| crystal | space group | system | theory | remark | result | measured |
|---|---|---|---|---|---|---|
| GeS2 | P42/nmc | holes | r2SCAN + SOC | - | S (300 K, doping 1e+18 cm⁻³) 692 μV K⁻¹; S (300 K, doping 1e+19 cm⁻³) 494 μV K⁻¹; S (300 K, doping 1e+20 cm⁻³) 296 μV K⁻¹; S (300 K, doping 1e+21 cm⁻³) 106 μV K⁻¹ | - |
| CdZn3O4 | No. 156 | 300 K | DFT-r2SCAN | - | lattice thermal conductivity κL 13 W/m·K; lattice thermal conductivity κ_pure of isotopically pure material 14 W/m·K; lattice contribution to the thermal conductivity with 100 nm grains 8.6 W/m·K; phononic thermal diffusivity 4.8 mm²/s; isochoric heat capacity per unit volume 2.64 MJ/(m³ K); anharmonic phonon linewidth as a percentage of phonon frequency (weighted by heat capacity) 1.3 | - |
| BaGeF6 | No. 166 | (01-12) slab, terminated by F over 2 F, from the bulk band edges | DFT-r2SCAN | - | surface EA 2.33 eV | - |
| BaSrAl | No. 107 | - | DFT-r2SCAN | - | reflectivity (450 nm) 41 %; reflectivity (550 nm) 52 %; reflectivity (633 nm) 57 %; reflectivity (650 nm) 57 % | - |
| zirconium monosulfide (001) (P4/nmm)/yttrium borate (100) (Cmcm) stack | - | - | r2SCAN+rVV10 | - | d_min (film–substrate) 2.26 Å; interface dipole potential step ΔV 0.540 eV | - |
| ZrSc2Pt3Hg3 | Amm2 | - | DFT-HSE06 | - | cell volume per atom 19.2 Å³ per atom | - |
| C15H16BrNO4 | No. 4 | - | r2SCAN+rVV10 | - | E(VB) − E(VB−1) 0.00 eV | - |
| olivine LiScGeO4 | - | - | DFT-r2SCAN | - | average Li vibrational frequency ωav 294 cm^-1; average Sc vibrational frequency ωav 284 cm^-1; average Ge vibrational frequency ωav 296 cm^-1; average O vibrational frequency ωav 454 cm^-1 | - |
| Ca4ZnAg | No. 97 | - | optPBE-vdW | - | cell volume per atom 31.1 Å³ per atom | - |
| C6H5O3PSn | Cc | - | r2SCAN+rVV10 | - | compression modulus 14 GPa | - |
| Hf4CoGa | No. 97 | - | r2SCAN + SOC | - | orbital magnetic moment of cobalt with spins along c 0.074 μB; μ_orb of Co (spins ∥ a) 0.079 μB | - |
| low-temperature Ag7PS6 argyrodite | - | - | DFT-r2SCAN | - | largest longitudinal component of the piezoelectric stress tensor in any direction 0.33 C m⁻²; maximum longitudinal piezoelectric coefficient d33* 10.8 pC/N; max. piezo charge constant d (shear mode) 18.7 pC/N; absolute value of the hydrostatic piezoelectric charge coefficient 0.0 pC/N; max. longitudinal piezo voltage constant g 74.3 mV m/N; maximum k_t² 1.1 % | - |
| CaNi3B2 | No. 191 | - | DFT-r2SCAN | - | ρλ product along the least favorable axis 20.9 ×10⁻¹⁶ Ω m² | - |
| BaIr4B4 | No. 86 | - | DFT-r2SCAN | - | Vzz(Ba) 15.5 ×10²¹ V/m²; η of the EFG at Ba 0.00; Ba quadrupolar coupling magnitude 88.5 MHz; Ba NQR frequency ν_NQR (highest line) 44.2 MHz; Vzz(B) 1.34 ×10²¹ V/m²; η of the EFG at B 0.81 | - |
| CH8N4O4Te | No. 2 | +2% (100) biaxial strain, out-of-plane dimension fixed | HSE06+D3(BJ) | - | calculated Eg (direct) 4.671 eV; hole eff. mass (directional harmonic avg.) 2.728 m₀ | - |
| delafossite PtCoO2 | - | - | DFT-r2SCAN | - | unit-cell edge length a 2.825 Å; unit-cell parameter c 17.85 Å; calculated density 11.55 g cm⁻³; mean nearest-neighbor separation 1.924 Å; average bond length from Pt to its 2 closest atoms 2.003 Å | a = 2.82, c = 17.8 Å (delafossite) |
| Na3VF6 | P21/c | - | r2SCAN+U | - | mean net atomic charge of Na from Bader analysis 0.91 e; mean net atomic charge of V from Bader analysis 2.11 e; mean net atomic charge of F from Bader analysis -0.81 e | - |
| Ni9Ge2S2 | No. 119 | - | DFT-r2SCAN | - | interband contribution to ε2 at 0.5 eV 65; interband contribution to ε2 at 0.75 eV 52; interband contribution to ε2 at 1 eV 53; interband contribution to ε2 at 1.25 eV 49; interband contribution to ε2 at 1.5 eV 38; interband contribution to ε2 at 2 eV 21 | - |
| MnSiTe3 | No. 148 | - | r2SCAN+rVV10 | - | plasma frequency ωp 1.70 eV; rms electron group velocity at EF 2.94 ×10⁵ m/s; ρλ 54.9 ×10⁻¹⁶ Ω m²; ωp,min 1.64 eV; maximum plasma frequency 1.72 eV; ρλ product along the best axis 54.4 ×10⁻¹⁶ Ω m² | - |
| C15 TmIr2 | - | (311) slab, terminated by Tm over 3 Ir | DFT-r2SCAN | - | vacuum work function 4.00 eV | - |
| chalcopyrite-type ZnGeP2 | - | - | HSE06+D3 | - | orientation-averaged shear modulus G 55.5 GPa; effective isotropic Young modulus Y 139 GPa; polycrystalline Poisson's ratio ν 0.248; elastic stiffness constant C11 142 GPa; elastic stiffness constant C12 64.4 GPa; elastic stiffness constant C13 67.1 GPa | - |
| CsCaDyBr6 | No. 163 | - | r2SCAN+rVV10 | 4f levels left out | calculated Eg^dir 5.23 eV | - |
| TlV3O6(SeO3)2 | No. 173 | - | r2SCAN+rVV10 shifted to the HSE06 gap | - | refractive index n (λ → ∞) 2.21; high-frequency relative permittivity 4.87; 589 nm refractive index 2.30; long-wavelength Δn 0.266; refractive-index anisotropy at 589 nm 0.297; Vd 18 | - |
| lithium niobate-type MgTiO3 | - | [0001] axis strained uniaxially by -1% | PET-OMAD-S (machine-learned potential) | - | cell volume per atom 10.1 Å³ per atom | unstrained MgTiO3 (R-3): volume 10.25 Å³/atom (diffraction) |